Computed values

[DFT (r2SCAN)] La4ZnSi3 (Pmm2): volume scaling exponent of the magnetic moment = 0.41, bulk modulus of elasticity = 61.5 GPa
[DFT (r2SCAN)] Zr2MnPt3Si4 (P-4m2): volume scaling exponent of the magnetic moment = 1.74
[DFT (r2SCAN)] cubic WMnFeGa intermetallic (F-43m): volume scaling exponent of the magnetic moment = 1.71, bulk modulus of elasticity = 169 GPa
[r2SCAN+U] tetragonal nickel iridium oxide (NiIr2O6) (P4_2/mnm): volume scaling exponent of the magnetic moment = 2.11, bulk modulus of elasticity = 235 GPa
[r2SCAN+U] monoclinic zinc indium vanadium fluoride (ZnInVF6) (C2): volume scaling exponent of the magnetic moment = 0.00, bulk modulus of elasticity = 33.9 GPa
[DFT (r2SCAN)] NbCoNiPt (Pmmm): volume scaling exponent of the magnetic moment = 5.73, bulk modulus of elasticity = 221 GPa
[DFT (r2SCAN)] hexagonal Eu3WO6(BO3) (P6_3): volume scaling exponent of the magnetic moment = 0.01, bulk modulus of elasticity = 89.0 GPa
[DFT (r2SCAN)] tetragonal NbNi12Ga3 intermetallic (P4/mmm): volume scaling exponent of the magnetic moment = 1.15, bulk modulus of elasticity = 210 GPa
[DFT (r2SCAN)] Cr3NiB6 (Amm2): volume scaling exponent of the magnetic moment = 2.77, bulk modulus of elasticity = 237 GPa
[DFT (r2SCAN)] tetragonal V5Mo4Ni intermetallic (P4/mmm): volume scaling exponent of the magnetic moment = 3.95, bulk modulus of elasticity = 224 GPa
[DFT (r2SCAN)] hexagonal Sc2FeCo3 intermetallic (P6_3/mmc): volume scaling exponent of the magnetic moment = 0.95
[DFT (r2SCAN)] cubic barium zinc niobium oxide (Ba2ZnNbO6) (Fm-3m): volume scaling exponent of the magnetic moment = 0.68, bulk modulus of elasticity = 124 GPa
[DFT (r2SCAN)] cubic Gd3Sb5O12 (I-43m): volume scaling exponent of the magnetic moment = 0.01, bulk modulus of elasticity = 68.3 GPa
[DFT (r2SCAN)] tetragonal Hf2CrPd intermetallic (P4/mmm): volume scaling exponent of the magnetic moment = 6.02, bulk modulus of elasticity = 126 GPa
[DFT (r2SCAN)] Mo3CrB4 (Imm2): volume scaling exponent of the magnetic moment = 3.93, bulk modulus of elasticity = 292 GPa
[DFT (r2SCAN)] cubic strontium cobalt silicide (Sr3Co4Si4) (I-43m): volume scaling exponent of the magnetic moment = 7.16, bulk modulus of elasticity = 71.9 GPa
[DFT (r2SCAN)] cubic chromium tin selenide (Cr4SnSe8) (F-43m): volume scaling exponent of the magnetic moment = 0.50, bulk modulus of elasticity = 51.4 GPa
[DFT (r2SCAN)] hexagonal YCo3Al2 intermetallic (P6/mmm): volume scaling exponent of the magnetic moment = 2.39, bulk modulus of elasticity = 124 GPa
[DFT (r2SCAN)] cubic Y12Fe6In intermetallic (Im-3): volume scaling exponent of the magnetic moment = 0.84, bulk modulus of elasticity = 53.5 GPa
[DFT (r2SCAN)] monoclinic YMg3Co intermetallic (P2_1/m): volume scaling exponent of the magnetic moment = 2.37, bulk modulus of elasticity = 44.3 GPa
[DFT (r2SCAN)] cubic cobalt manganese telluride (Co3MnTe4) (P-43m): volume scaling exponent of the magnetic moment = 0.40, bulk modulus of elasticity = 26.8 GPa
[DFT (r2SCAN)] LaVOSe2 (C2/m): volume scaling exponent of the magnetic moment = 0.31, bulk modulus of elasticity = 95.3 GPa
[DFT (r2SCAN)] tetragonal Co3Ni intermetallic (I4/mmm): volume scaling exponent of the magnetic moment = 0.44, bulk modulus of elasticity = 218 GPa
[r2SCAN+rVV10] orthorhombic barium indium oxide (Ba4InO) (Cmcm): volume scaling exponent of the magnetic moment = -0.22, bulk modulus of elasticity = 19.8 GPa
[DFT (r2SCAN)] orthorhombic Sc5AgIn6 intermetallic (Immm): volume scaling exponent of the magnetic moment = 0.33, bulk modulus of elasticity = 70.9 GPa
[DFT (r2SCAN)] cubic copper chromium selenide (CuCr2Se4) (Fd-3m): volume scaling exponent of the magnetic moment = 0.55, bulk modulus of elasticity = 80.3 GPa [measured: bulk modulus = 82 GPa (powder, 300 K, diamond-cell X-ray diffraction in helium)]
[DFT (r2SCAN)] tetragonal Ta4Co5 intermetallic (I4/mmm): volume scaling exponent of the magnetic moment = 1.50, bulk modulus of elasticity = 217 GPa
[DFT (r2SCAN)] orthorhombic V5Fe6Zn intermetallic (Immm): volume scaling exponent of the magnetic moment = 1.78, bulk modulus of elasticity = 127 GPa
[DFT (r2SCAN)] Mn6Zn2CN (P4/mmm): volume scaling exponent of the magnetic moment = 0.73, bulk modulus of elasticity = 117 GPa
[DFT (r2SCAN)] cubic titanium gallium nitride (Ti7GaN2) (Fm-3m): volume scaling exponent of the magnetic moment = 0.33
[DFT (r2SCAN)] hexagonal holmium cobalt boride (HoCo3B2) (P6/mmm) (remark: 4f moments left out): volume scaling exponent of the magnetic moment = 3.07, bulk modulus of elasticity = 212 GPa
[DFT (r2SCAN)] L12 MnNi3: volume scaling exponent of the magnetic moment = 0.52, bulk modulus of elasticity = 189 GPa